DFT results

| Formula | Space group | System | measured | Method | Remark | Result |
|---|---|---|---|---|---|---|
| CsNbN₂ | Fd-3m | - | - | DFT (r2SCAN) | has imaginary modes; without LO-TO splitting | highest Γ-point phonon frequency 1078 cm⁻¹ |
| Sc₂Mn₃Ir | C2/m | - | - | DFT (r2SCAN) | - | 3d-projected local density of states at the Fermi level per eV per scandium atom 0.75; 3d-projected local density of states at the Fermi level per eV per manganese atom 0.64; 5d-projected local density of states at the Fermi level per eV per iridium atom 0.20 |
| MgAsP | C222 | periodic 2/2 multilayer | - | SG4 | - | θ_D from the mean sound velocity 265.4 K |
| ZrSnSSe₃ | Cm | -0.8% biaxial strain parallel to (100) | - | HSE06+D3(BJ) | - | atomic volume 23.6 Å3/atom |
| Bi₂V₃(PO₄)₆ | P1 | - | - | r²SCAN+U | - | elastic tensor component C11 102 GPa; elastic tensor component C12 36.4 GPa; elastic tensor component C13 61.2 GPa; elastic tensor component C22 105 GPa; elastic tensor component C23 56.3 GPa; elastic tensor component C33 109 GPa |
| stannous sulfide | Cmc2₁ | - | - | r²SCAN+rVV10 and r²SCAN | - | conduction-band Fröhlich electron–phonon coupling constant 0.606; electron-polaron binding energy E_b 19 meV; electron polaron effective mass 0.30 m_0; Fröhlich α (holes) 0.608; polaron binding energy E_p (holes) 19 meV; effective mass of the hole polaron 0.34 m_0 |
| disodium zinc pyrophosphate | P4₂/mnm | - | - | DFT (r2SCAN) | - | E(VB) − E(VB−1) 0.11 eV |
| Ti₂VRh₅ | Pbam | - | - | DFT (r2SCAN) | - | magnetization M 0.00 μB per atom |
| ZrTaSi₂As₂ | P4mm | - | - | DFT (r2SCAN) | - | ρ × λ (worst axis) 67.9 ×10⁻¹⁶ Ω m² |
| Ag₂CdGeSeTe₃ | Cm | +1% [100] uniaxial strain | - | DFT (PBEsol) | - | elastic strain energy 0.354 meV/atom; uniaxial stress (tension positive) 0.382 GPa |
| Na₂ZrTeO₆(11-20) surface | R-3 | 5.5 Å thick | - | hybrid DFT (HSE06) | - | surface ionization potential 7.04 eV |
| beta-CuCNS | R3m | -1% biaxial strain in the (10-10) plane | unstrained CuCNS (Pbca): volume 16.53 Å³/atom (diffraction) | DFT (r2SCAN) | - | atomic volume 16.8 Å3/atom |
| potassium nickel(IV) periodate | P312 | - | - | r²SCAN+U | - | bulk modulus K 63 GPa |
| Sr₂Sn | Pnma | - | - | HSE06 + spin-orbit coupling | - | equilibrium electron-hole pair density of the undoped crystal at 300 K 1.2e+14 per cm³; equilibrium electron-hole pair density of the undoped crystal at 600 K 1.1e+17 per cm³; equilibrium electron-hole pair density of the undoped crystal at 900 K 1.9e+18 per cm³ |
| SrMgCu | P-62m | - | - | DFT (r2SCAN) | - | bulk modulus K 35 GPa |
| Hg2BeTe3 | Cmc21 | N on Te's site, site 4a at 0 0.37 0.84, in the growth that favours it most | - | r²SCAN+rVV10 with HSE06 band edges | - | defect formation energy at mid-gap 3.14 eV |
| BaMg4Ge3 | P4/mmm | - | - | vdW-DF-C09 | - | atomic volume 23.3 Å3/atom |
| TiSi in contact with GaP (100) | - | - | - | DFT (r2SCAN) | - | areal energy density of the interface 0.67 J/m^2 |
| GaZr₄N₂S | P-6m2 | - | - | DFT (r2SCAN) | - | Re ε_r at 633 nm wavelength -1.2; imaginary permittivity ε″ at 633 nm 18 |
| Ca₂MgZn | P4/mmm | - | - | DFT (r2SCAN) | - | ρ × λ (worst axis) 13.3 ×10⁻¹⁶ Ω m² |
| Na₃Mn₂US₆ | C2/m | - | - | DFT (r2SCAN) | - | atomic volume 20.4 Å3/atom |
| CsTl₄Sb₂ | Cmmm | - | - | r²SCAN+rVV10 | - | average Cs Bader charge 0.69 e; average Tl Bader charge 0.09 e; average Sb Bader charge -0.54 e |
| Fe₂Rh₅Ir₅ | P-1 | - | - | DFT (r2SCAN) | - | 3d-projected local density of states at the Fermi level per eV per iron atom 0.61; 4d-projected local density of states at the Fermi level per eV per rhodium atom 0.96; 5d-projected local density of states at the Fermi level per eV per iridium atom 0.92 |
| Sm10S19 | P42/n | - | - | DFT (r2SCAN) | - | E(VB) − E(VB−1) 0.00 eV |
| Ruddlesden–Popper BaLa₂In₂O₇ | - | V_{In} | - | r²SCAN with HSE06 band edges | - | zero-phonon line energy E_ZPL for capture of an electron by the defect with charge 0 2.76 eV; structural relaxation energy after a defect of charge 0 captures an electron 3.15 eV |
| Cs₃TiBr₆ | C2/c | - | - | r²SCAN+U+rVV10 | - | hole eff. mass (b direction) 13 m_0; hole effective mass m_h* at 11° to the [10−1] axis 15 m_0; hole effective mass m_h* at 8° to the [101] axis 32 m_0 |
| CaSiAs2 | I-42d | - | - | DFT (r2SCAN) | - | conduction-band Fröhlich electron–phonon coupling constant 1.19; electron-polaron binding energy E_b 22 meV; electron polaron effective mass 0.58 m_0; Fröhlich α (holes) 0.971; polaron binding energy E_p (holes) 19 meV; effective mass of the hole polaron 0.41 m_0 |
| BaBiSbO₆ | P-31c | K_{Ba}, chemical potential limit: equilibrium with host decomposition phases | - | r²SCAN with HSE06 band edges | further charges may be stable | defect formation energy at mid-gap 1.75 eV |
| Co₃Ni₂Rh₂ | C2/m | - | - | DFT (r2SCAN) | - | magnetization M 1.34 μB per atom |
| La₃AlO₆ | Cmc2₁ | - | - | hybrid DFT (HSE06) | - | calculated smallest direct band-gap energy E_g,dir 5.85 eV; calculated E_g (with SOC) 5.79 eV |
| Lu2CrO6 | I-42m | - | - | hybrid DFT (HSE06) | - | atomic volume 12.9 Å3/atom |
| Ba₂LaSbO₆ | Fm-3m | - | - | DFT (r2SCAN) | - | heat of formation -2.85 eV/atom |